* monoclinic BaMgGeS4 (P21/m): HSE06 computed smallest valence-to-conduction band separation at the same k-point 2.98 eV, computed SOC-corrected band gap 2.87 eV
* triclinic BaAg2SiSeS3 (P1), electrons in the conduction band: HSE06 + spin-orbit coupling (S²σ/τ)_max at T = 300 K subject to abs(S) ≥ 100 μV/K 2.2 ×10¹⁰ W/(m K² s), (S²σ/τ)_max at T = 600 K subject to abs(S) ≥ 100 μV/K 7.1 ×10¹⁰ W/(m K² s), (S²σ/τ)_max at T = 900 K subject to abs(S) ≥ 100 μV/K 16 ×10¹⁰ W/(m K² s)
* monoclinic Ni3Zn (C2/m): r2SCAN C_abs/V of a small sphere in water (400–700 nm) 19 μm²/μm³, C_abs/V of a small sphere in water (700–1350 nm) 4.2 μm²/μm³
* Lu3Rh9Sn3Si2 (P-62m): r2SCAN mean atomic volume 16.5 Å³/atom
* YMg3Pt2 (Pmc21): r2SCAN C_abs/V of a small sphere in water (400–700 nm) 22 μm²/μm³, C_abs/V of a small sphere in water (700–1350 nm) 4.8 μm²/μm³
* tetragonal Eu2ZnAl7 (P4mm): r2SCAN average partial charge on europium by Bader partitioning 1.23 e, average partial charge on zinc by Bader partitioning -1.69 e
* tetragonal HfZr2Ni4Sb4 (I-42m), holes: r²SCAN + spin-orbit coupling (remark: The undoped crystal's own electrons and holes change the coefficient by 10 μV/K or more up to 10¹⁸ per cm³ at 600 K and up to 10¹⁹ at 900 K, and the second set's often at heavier doping and lower temperature too. Those values, of which some even have their sign reversed, hang on the gap, and on giving electrons and holes the same relaxation time. HSE06 gives these bands a gap of 0.82 eV) thermopower S with 1e+18 carriers/cm³ at 300 K 621 μV K⁻¹, thermopower S with 1e+19 carriers/cm³ at 300 K 423 μV K⁻¹, thermopower S with 1e+20 carriers/cm³ at 300 K 236 μV K⁻¹, thermopower S with 1e+21 carriers/cm³ at 300 K 94 μV K⁻¹
* Ca8CoPt (Fm-3m): PBEsol+DMFT computed band gap 0.00 eV
* chalcopyrite CdSnP2 (I-42d), -3% biaxial strain in the (001) plane: HSE06 out-of-plane strain ε_⊥ for the (001) orientation 3.300 %
* triclinic C10H11ClO2 (P-1): r²SCAN+rVV10 energy spacing of the two uppermost valence bands 0.00 eV
* rhombohedral Ga3Cm(BO3)4 (R32): r²SCAN shifted to the HSE06 gap RI at 589 nm (polarization ⊥ c) 1.81, refractive index n in the crystallographic c direction at λ = 589 nm 1.75
* WMo5Al2 (P-4m2): SevenNet-0 (machine-learned potential) mean atomic volume 15.4 Å³/atom
* monoclinic Zr6CP2 (C2/m): r2SCAN enthalpy of formation -1.04 eV atom⁻¹
* monoclinic Pb2Cd3(SeO3)4I2 (P2/c): r2SCAN number of 6s electrons per lead atom in filled states 1.9, centroid of the occupied Pb 6s PDOS (E_VBM = 0) -6.00 eV, number of 6p electrons per lead atom in filled states 1.1, centroid of the occupied Pb 6p PDOS (E_VBM = 0) -3.21 eV, number of 4d electrons per cadmium atom in filled states 9.9, centroid of the occupied Cd 4d PDOS (E_VBM = 0) -6.83 eV
* Ca(O2)2 (P2/m): r²SCAN+rVV10 shifted to the HSE06 gap refractive index n along [010] at λ = 589 nm 1.77, index of refraction at 589 nm approximately perpendicular to the bc-plane 1.87, principal refractive index at 589 nm (axis inclined 7° to c) 2.07
* tetragonal UAsS (P4/nmm): LDA total magnetic moment per atom 0.71 μB per atom [measured: saturation moment per atom = 0.39 μB (4.2 K, spontaneous moment from easy-axis magnetisation)]
* rhombohedral CaCuZn2 (R3m): PBEsol lowest optical-branch frequency at the BZ center (negative for an imaginary mode) 71.89 cm-1, basal-plane resistivity due to electron-phonon scattering at 300 K 9.033 μΩ cm, phonon-limited resistivity along the c axis at 300 K 28.67 μΩ cm, λ 0.481, conduction-electron mean free path at 300 K 8.825 nm
* rhombohedral CaSnF6 (R-3), electrons in the conduction band: r²SCAN + spin-orbit coupling thermopower S with 1e+18 carriers/cm³ at 600 K -546 μV K⁻¹, thermopower S with 1e+19 carriers/cm³ at 600 K -349 μV K⁻¹, thermopower S with 1e+20 carriers/cm³ at 600 K -165 μV K⁻¹, thermopower S with 1e+21 carriers/cm³ at 600 K -46 μV K⁻¹
* orthorhombic Zr5In3 (Cmmm), on the lattice of Ti5In3: PBEsol lowest optical-branch frequency at the BZ center (negative for an imaginary mode) 76.65 cm-1
* RbPuMo2O8 (P-3m1): r²SCAN shifted to the HSE06 gap long-wavelength refractive index 1.86, ε_∞ 3.45, n at 589 nm 1.95, long-wavelength Δn 0.001, birefringence at a wavelength of 589 nm 0.042, direct-transition absorption onset at α = 1 × 10⁴ cm⁻¹ 2.71 eV
* rhombohedral InGeSb2 (R-3m), on the lattice of InSnSb2: HSE06 lowest optical-branch frequency at the BZ center (negative for an imaginary mode) 39.03 cm-1
* orthorhombic Mn2Co3In (Cmmm): PBEsol+DMFT largest screened d-shell local moment in the paramagnetic phase 3.316 Bohr magnetons, largest equal-time local magnetic moment of any d shell 3.523 Bohr magnetons
* trigonal CaIr2P2 (P3221), temperature: 600, bands: hse06, doping: 19: Boltzmann transport in two models of scattering (r²SCAN's bands fitted to HSE06's, with spin-orbit coupling) two-signed thermoelectric power at T = 600 K 60 μV K⁻¹
* Zn4Se3S (I-42m), (102) surface, slab: large: the study of adsorption in HSE06+D4 (starting from r²SCAN's structures) ΔE_ads(CO) at the HSE06-D4 level -0.41 eV
* hcp Rh (P63/mmc), at 12 GPa: PBEsol (remark: doubtful) average v_F 4.120 10⁵ m/s
* Au (111) coating on ZnAl2O4 (001): r²SCAN+rVV10 (remark: this method failed a lab check: a work of adhesion's change between two substrates) ideal work of separation (W_sep) 0.75 J/m², W_ad (capped at 2γ_metal) 0.75 J/m², contact angle θ 113 °
* Ti4O7 (P1): r²SCAN+U mass-specific isochoric heat capacity at 298 K 0.679 J/(g K)
* orthorhombic RbSF5 (Pnma): r2SCAN frequency of the highest polar LO mode 785 cm-1
* Ti4Cu2O (Fd-3m), Cu 2p core level, reference: copper, in space group 225: r2SCAN BE relative to E_F 933.42 eV, XPS chemical shift 0.72 eV, initial-state shift 1.23 eV, screening contribution to ΔE_B -0.51 eV
* orthorhombic Fr5NbO4F2 (Amm2): r²SCAN+rVV10 b-axis electron effective mass 0.40 m0, effective electron mass in the c direction 0.43 m0, effective electron mass in the a direction 0.45 m0
* monoclinic Na3VBr6 (C2): r²SCAN+U+rVV10 μ_V 1.86 Bohr magnetons
* Ba6Y2Ti4O17 (P63/mmc): r2SCAN enthalpy of formation -3.44 eV atom⁻¹